Computed values

CdFe$_2$O$_4$ spinel ferrite | r²SCAN+U | ∂E$_g$/∂p -2.7 meV/GPa | calculated derivative of the band gap with respect to ln V 0.46 eV | calculated dE_g^dir/d ln V -0.05 eV | logarithmic derivative of the magnetic moment with respect to volume 0.08 | bulk modulus under hydrostatic loading 170 GPa
Bi$_3$InMo$_2$O$_{12}$ [No. 15] | r²SCAN | ∂E$_g$/∂p -96.4 meV/GPa | calculated derivative of the band gap with respect to ln V 6.11 eV | calculated dE_g^dir/d ln V 6.30 eV | bulk modulus under hydrostatic loading 63.4 GPa
ZrTiO4 [C2/m] | r²SCAN | ∂E$_g$/∂p 18.3 meV/GPa | calculated derivative of the band gap with respect to ln V -3.28 eV | calculated dE_g^dir/d ln V -2.93 eV | bulk modulus under hydrostatic loading 179 GPa [experimental value: ZrTiO4 (columbite-type (alpha-PbO2), disordered cations, Pbcn): bulk modulus = 144 GPa (ceramic, 300 K, high-pressure x-ray diffraction)]
lacunar spinel AlMo$_4$S$_8$ [No. 216] | r²SCAN | ∂E$_g$/∂p -14.6 meV/GPa | calculated derivative of the band gap with respect to ln V 1.43 eV | calculated dE_g^dir/d ln V 0.97 eV | logarithmic derivative of the magnetic moment with respect to volume 0.47 | bulk modulus under hydrostatic loading 97.8 GPa
F$_2$HfO$_6$P$_2$ [No. 164] | r²SCAN+rVV10 | ∂E$_g$/∂p -33.5 meV/GPa | calculated derivative of the band gap with respect to ln V 0.59 eV | calculated dE_g^dir/d ln V 0.59 eV | bulk modulus under hydrostatic loading 17.6 GPa
rhombohedral FeF3 [R-3c] | r²SCAN+U | ∂E$_g$/∂p -50.3 meV/GPa | calculated derivative of the band gap with respect to ln V 0.91 eV | calculated dE_g^dir/d ln V 0.91 eV | logarithmic derivative of the magnetic moment with respect to volume -0.01 | bulk modulus under hydrostatic loading 18.0 GPa [experimental value: bulk modulus = 12 GPa (powder, high-pressure energy-dispersive X-ray diffraction)]
IrNiO$_4$ [No. 13] | r²SCAN+U | ∂E$_g$/∂p -8.4 meV/GPa | calculated derivative of the band gap with respect to ln V 1.40 eV | calculated dE_g^dir/d ln V 0.96 eV | logarithmic derivative of the magnetic moment with respect to volume 0.79 | bulk modulus under hydrostatic loading 167 GPa
Se$_8$TlV$_5$ [No. 8] | r²SCAN | ∂E$_g$/∂p 8.2 meV/GPa | calculated derivative of the band gap with respect to ln V -0.45 eV | calculated dE_g^dir/d ln V -1.64 eV | logarithmic derivative of the magnetic moment with respect to volume 0.31 | bulk modulus under hydrostatic loading 55.2 GPa